Task: estimate the r²SCAN result for the (100) surface of Cu2ZrTe2Se (C2/m) (ending in Cu over TeSe).
Answer: surface energy γ 0.2 J m-2

Q: What does r²SCAN+rVV10 give for Bi₂IrSe₄Cl (C2/m)?
A: The layer exfoliation energy is 38.4 meV/Å^2, the energy cost per atom of exfoliating a layer is 221 meV per atom, the ionization potential (IP) of the isolated layer is 5.10 eV and the depth of the monolayer conduction band minimum below the vacuum level is 4.05 eV.

Task: estimate the r²SCAN+rVV10 result for amorphous As–Sb–Se (23 at.% As, 34 at.% Sb and 43 at.% Se) (remark: a learned potential made the glass).
Answer: density d 5.23 g/cm³

Task: estimate the r²SCAN result for GdCuOSe (P4/nmm).
Answer: electron density-of-states effective mass 0.30 m_0, effective DOS Nc (T = 300 K) 4.1e+18 per cm³, energy distance to the next-lowest conduction band with the same spin orientation 0.20 eV, mh* 0.86 m_0, hole density-of-states effective mass 2.3 m_0 and valence band effective density of states Nv at room temperature 8.8e+19 per cm³

Task: estimate the r²SCAN result for diffusion of P-site Se via P vacancies in zinc-blende indium phosphide (q=+2) (remark: The guest and the vacancy have formal charges of one sign, so they may repel, and be kept together only by the definition; this method missed its lab check).
Answer: migration energy barrier for 3D percolation 2.35 eV

Q: What does HSE06+D3 give for moissanite-6H (silicon carbide)?
A: The computed smallest valence-to-conduction band separation at the same k-point is 4.13 eV, the ρ_calc is 3.31 g/cm³ and the decomposition energy ΔEd (compound minus competing phases) is -353 meV per atom.
Experiment gives SiC (P63mc) a density of 3210 kg/m³ (6H, 300 K). Experiment gives SiC (cubic, F-43m) a smallest direct gap of 6.0 eV (300 K).

Task: estimate the GGA-PBEsol result for Sr₂Pt₄SnGeSi₂ (P4̄m2) ((1+1) SL).
Answer: volume per atom 19 Å³ per atom

Q: What does r²SCAN give for the 119Sn Mössbauer spectrum of La3Cu2Sn4 (C2/m)?
A: The average isomer shift relative to CaSnO₃ or SnO₂ is 1.89 mm/s.

Task: estimate the r²SCAN+rVV10 result for Ag₂HgGeTe₄ (I4̄2m).
Answer: computed Eg^SOC 0.00 eV

Task: estimate the GGA-PBEsol result for Ta₃WTi₂C₆ (P3̄m1).
Answer: DOS within ~0.4 eV of EF 0.324 states/eV per atom, Hill shear modulus 221.5 GPa, Hill Young's modulus EH 540.5 GPa, single-crystal elastic constant C11 606.7 GPa, single-crystal elastic constant C12 160.0 GPa and single-crystal elastic constant C13 200.6 GPa

Task: estimate the r²SCAN result for Ba₂PtGa₅ (Cmcm).
Answer: unscreened Drude ħω_p 2.79 eV, lowest principal unscreened plasma frequency 1.95 eV, lowest plasmon excitation energy 11.99 eV, quasi-static Q_LSPR (−ε1/ε2) at 633 nm 0.05, opaque-surface solar absorptance α_sol 41 % and fraction of daylight transmitted by a 10-nm-thick film 26 %

Task: estimate the r²SCAN result for Pt5Zn4In (P4/mmm).
Answer: volume-normalized absorption cross section of a small nanosphere in water (400–700 nm) 20 μm²/μm³ and volume-normalized absorption cross section of a small nanosphere in water (700–1350 nm) 5.5 μm²/μm³

Task: estimate the r²SCAN result for the (100) surface of Cr5Ge3 (I4/mcm) (ending in Cr over Ge).
Answer: directionally averaged tensile surface stress 2.3 N/m

Q: What does SevenNet-0 (machine-learned potential) give for a neutral Cl vacancy (V_Cl) in a sheet of cobalt(III) chloride (32-atom supercell, Cl-rich conditions)?
A: The formation enthalpy is 0.5 eV.

Q: What does r²SCAN give for O 1s core-level photoemission in Bi₂NiO₆ (P4₂/mnm) (reference: IrO2, in space group 136)?
A: The core-electron binding energy (CEBE) measured from the Fermi level is 528.07 eV, the core-level ΔEb is -1.93 eV, the initial-state BE shift is -2.23 eV and the screening contribution to ΔEB is 0.31 eV.

Task: estimate the r²SCAN+rVV10 shifted to the HSE06 gap result for Co(SH)S (P2₁/m).
Answer: computed absorption threshold measured from the band-gap energy 0.18 eV, photon energy hν at the 10 per micron onset of direct absorption 2.40 eV, optical absorption coefficient for vertical transitions at a wavelength of 589 nm 0.00 per μm and ideal solar cell efficiency for a 0.5 μm thick absorber with direct absorption only 18.2 %

Q: What does r²SCAN give for Y₄CSeS₂ (P2/m)?
A: The volume-normalized absorption cross section of a small nanosphere in water (400–700 nm) is 20 μm²/μm³ and the volume-normalized absorption cross section of a small nanosphere in water (700–1350 nm) is 18 μm²/μm³.

Task: estimate the r²SCAN result for a statistically disordered mixed crystal of Ir₀.₂₅Pd₀.₇₅Ge (Pnma).
Answer: volume per atom 16 Å³ per atom

Q: What does r²SCAN give for Sr₂NiAuIn₄ (Amm2)?
A: The In 5p PDOS per atom integrated over occupied states is 2.4 and the indium 5p band centre (filled states only, Fermi level at zero) is -2.56 eV.

Q: What does r²SCAN give for CsRbZrF6 (P-31c)?
A: The energy above the ground-state hull is 43 meV per atom, the cohesive energy is 5.02 eV/atom and the ρ_calc is 3.37 g/cm³.

Task: estimate the HSE06 result for SrAg₂O₂ (I4₁/amd).
Answer: computed E_gap 2.7 eV

Q: What does BEEF-vdW give for In₃GaP₄ (Pm) (remark: doubtful: it includes the strain energy of another functional's geometry)?
A: The ΔHf is -0.2 eV/atom.

Task: estimate the HSE06 result for NaNiTiS₄ (Cm) (P = 2.5 GPa).
Answer: volume per atom 18 Å³ per atom

Task: estimate the LAK result for Th₂Se₅ (Pbcn).
Answer: a 8.145 Å, lattice constant b 10.848 Å and lattice parameter c 8.179 Å
Experiment gives Th2Se5 (Pbcn) a = 7.922, b = 10.716, c = 7.938 Å (diffraction, on the paper's own axes).

Task: estimate the r²SCAN result for a (110) slab of LaCuAl₃ (I4mm).
Answer: surface energy γ 1.4 J m-2

Task: estimate the r²SCAN+rVV10 result for alpha-Si3N4 (P31c).
Answer: volume per atom 10 Å³ per atom
In the lab, it shows a volume of 10.49 Å³/atom (diffraction).

Task: estimate the r²SCAN result for Cs₄CaZn₃F₁₂ (R3̄m).
Answer: shear modulus of elasticity 23.5 GPa, modulus of elasticity in tension 61.0 GPa, Poisson ratio (ν) 0.30, ρ_calc 4.84 g/cm³, bulk modulus 50.7 GPa and AU 0.09

Task: estimate the HSE06 result for As-site Ge (Ge_As) in Cu₆Hg₃As₄S₁₂ (R3) (Wyck. 3a, frac. coords. 0 0 0.31).
Answer: E(0/-1) - E_VBM 0.04 eV and E_CBM - E(0/-1) 1.21 eV

Q: What does r²SCAN+rVV10 shifted to the HSE06 gap give for C₁₄H₁₂ClNO₂S (P1̄)?
A: The refractive index for 589 nm light polarised at an angle of 34° to the b-axis is 1.79, the principal refractive index at 589 nm (31° from a) is 1.85 and the refractive index (589 nm, 31° from c) is 1.99.

Task: estimate the GGA-PBEsol result for Te (P3121) (+5.4% shear strain between [11-20] and [1-100]).
Answer: energy difference ΔE with respect to the unstrained lattice 5.922 meV per atom and τ 1.090 GPa

Q: What does r²SCAN+rVV10 give for TiAl(101) in contact with O-terminated PdCoO₂(0001)?
A: The interfacial distance is 1.24 Å.

Q: What does r²SCAN give for CdCr₂Te₄ (Fd3̄m)?
A: The tensile strain at maximum stress is 28 % and the theoretical tensile strength along a cube axis is 8.45 GPa.